Calculated properties

| compound | symmetry | system | experiment | method | remark | result |
|---|---|---|---|---|---|---|
| monoclinic AgMn₆(P₃O₁₀)(P₂O₇)₂ | P2₁/m, #11 | - | - | r2SCAN+U shifted to the HSE06 gap | - | direct absorption edge (α = 1 μm⁻¹) 5.75 eV; theoretical onset energy in excess of the band gap Eg 2.06 eV; direct absorption edge (α = 10 μm⁻¹) 7.35 eV; direct optical absorption coefficient α at λ = 589 nm 0.00 per μm; ideal solar cell efficiency for a 0.5 μm thick absorber with direct absorption only 0.0 % |
| rhombohedral Ca₃ScMoO₆ | R-3c, #167 | - | - | DFT (r2SCAN) | - | maximum local magnetic moment 1.42 Bohr magnetons; net magnetization 0.00 T; lowest energy among non-FM spin configurations, referenced to FM -78 meV per magnetic atom |
| monoclinic Ba₂Sr₃As₄ | P2₁/c, #14 | Hᵢ, at the allowed chemical potentials that minimize its formation energy | - | r2SCAN+rVV10 with HSE06 band edges | further charges may be stable | formation energy in the +1 charge state with the Fermi level at the valence band maximum 0.26 eV; formation energy in the -1 charge state with the Fermi level at the valence band maximum 1.38 eV |
| triclinic C₁₃H₁₁Br₂NO | P-1, #2 | - | - | r2SCAN+rVV10 | - | nearest-neighbour H–O distance 0.98 Å; nearest-neighbour C–H distance 1.08 Å; closest C–C contact distance 1.35 Å; nearest-neighbour C–N distance 1.35 Å; nearest-neighbour C–Br distance 1.89 Å; nearest-neighbour H–Br distance 2.28 Å |
| orthorhombic AgPS | Pnma, #62 | O_S, at the allowed chemical potentials that minimize its formation energy | - | r2SCAN with HSE06 band edges | - | formation energy for EF in the middle of the band gap 0.76 eV |
| delafossite silver aluminate(01-12) | R-3m, #166 | - | - | DFT (r2SCAN) | - | γ_surf 0.99 J/m² |
| orthorhombic La₂NiGaSe₅ | Cmc2₁, #36 | - | - | DFT (r2SCAN) | - | linear pressure coefficient of Eg 1.4 meV/GPa; theoretical V(dE_g/dV) -0.07 eV; logarithmic derivative of the magnetic moment with respect to volume 0.52; bulk modulus (K) 49.4 GPa |
| Bi3PS2 | C2/c | - | - | r2SCAN+rVV10 | - | net magnetization 0.00 μ_B/atom |
| B2 ScCu | - | - | - | r2SCAN+rVV10 | - | G 46 GPa; Young's modulus 119 GPa |
| trigonal Hf₂ZrWN₄ | P3m1, #156 | - | - | HSE12 | - | theoretical electronic band gap 0.00 eV |
| monoclinic sodium orthoniobate | C2/m, #12 | - | - | DFT (r2SCAN) | - | energy separation between the two highest valence bands 0.00 eV |
| α-antimony tetroxide | - | - | - | DFT (r2SCAN) | - | average on-site force constant of Sb 394 N/m; average on-site force constant of O 223 N/m |
| trigonal MnNb₂S₄Se₂ | P3m1, #156 | ferromagnetic (0001) planes stacked antiferromagnetically | - | rVV10 | - | net magnetization 0.00 μ_B/atom |
| monoclinic C₇H₈N₂OS | P2₁/c, #14 | - | - | r2SCAN+rVV10 shifted to the HSE06 gap | - | zero-frequency electronic refractive index 1.78; high-frequency relative permittivity 3.17; refractive index at a wavelength of 589 nm 1.82; long-wavelength birefringence 0.266; double refraction for 589 nm light 0.306; Abbe value 24 |
| Ca2VWO6 | I4/m | - | - | r2SCAN+U | - | volume per atom 11.6 Å3/atom |
| tetragonal Mg₃Pd₁₂In | P4/mmm, #123 | - | - | DFT (r2SCAN) | - | theoretical electronic band gap 0.00 eV |
| cubic PuRhH₃ | Pm-3m, #221 | - | - | DFT (r2SCAN) | - | net magnetization 1.13 μ_B/atom |
| orthorhombic MoOF₂ | Immm, #71 | - | - | hybrid DFT (HSE06) | - | theoretical electronic band gap 0.00 eV |
| CrHf2N4 | Pnma | - | - | DFT (r2SCAN) | the magnetic order is undecided | net magnetization 0.29 μ_B/atom |
| orthorhombic MgZnO₂ | Pmc2₁, #26 | - | - | DFT (r2SCAN) | - | absolute ratio of negative- to positive-Grüneisen mode contributions to thermal expansion at room temperature, calculated with r²SCAN 17 %; r2SCAN full-QHA average linear CTE at room temperature 4.7 ppm/K; relaxation strength for thermoelastic damping (TED) at room temperature from r2SCAN 2.91 parts per thousand |
| cubic Dy₄Sb₃ | I-43d, #220 | - | - | DFT (r2SCAN) | - | Tc for a Coulomb pseudopotential of 0.10 with 4f moments neglected 2.1 K; Tc for a Coulomb pseudopotential of 0.16 with 4f moments neglected 0.81 K |
| half-Heusler TiPtGe | F-43m, #216 | B_Ge, at the allowed chemical potentials that minimize its formation energy | - | r2SCAN with HSE06 band edges | further charges may be stable | formation energy in the -1 charge state with the Fermi level at the valence band maximum 3.34 eV |
| cubic silver iodide | F-43m, #216 | free holes | - | HSE06+SOC | - | Seebeck coefficient at 900 K and a carrier concentration of 1e+18 cm⁻³ 654 μV/K; Seebeck coefficient at 900 K and a carrier concentration of 1e+19 cm⁻³ 456 μV/K; Seebeck coefficient at 900 K and a carrier concentration of 1e+20 cm⁻³ 263 μV/K; Seebeck coefficient at 900 K and a carrier concentration of 1e+21 cm⁻³ 106 μV/K |
| gadolinium vanadate (110)/iron diarsenide (001) interface | - | - | - | r2SCAN+rVV10 | - | work per unit area to separate the interface into two free surfaces 0.773 J/m²; shortest interatomic distance across the interface 1.93 Å; interfacial dipole shift 0.116 eV |
| orthorhombic copper indium sulfide | Pnma, #62 | - | CuInS2 (I-42d): volume = 21.22 Å³/atom (diffraction) | DFT (r2SCAN) | - | volume per atom 19.5 Å3/atom |
| MnPt3O8 | R-3m | - | - | LDA (VWN) | - | maximum atom-resolved spin moment 2.678 Bohr magnetons |
| hexagonal Nb₅ZnGa₃ | P6₃/mcm, #193 | spin-restricted | - | r2SCAN+rVV10 | - | volume per atom 16.3 Å3/atom |
| hexagonal DyAuIn | P-62m, #189 | - | - | DFT (r2SCAN) | - | 5p-projected electron count per In site in the occupied bands 2.4; occupied In 5p band center relative to the Fermi level -2.83 eV |
| SiN₁.₃₃₃ glass | - | Eu_Si, mean over sites, Fermi level at the valence band's top, against distorted bcc Eu and Si | - | DFT (r2SCAN) | the same calculation in HSE06 failed its lab check in oxides; a learned potential made the glass | E_f (q = 0) 2.67 eV; E_f (q = -1) 2.92 eV; E_f (q = -2) 5.09 eV |
| Pb2PoI2 | R-3m | - | - | r2SCAN+rVV10 | - | nearest-neighbour Pb–I distance 3.24 Å; nearest-neighbour Pb–Po distance 3.31 Å |
| hexagonal HfIr₆Si₄ | P-6m2, #187 | - | - | DFT (r2SCAN) | - | nearest-neighbour Ir–Si distance 2.35 Å; nearest-neighbour Hf–Ir distance 2.99 Å |
| rhombohedral Co₂ZnSn₄ | R-3m, #166 | Zn_Sn⁰ (9-fold site), supercell of 28 atoms | - | DFT-PBEsol | - | average DOS within approximately ±0.4 eV of the Fermi level 0.614 states/eV per atom |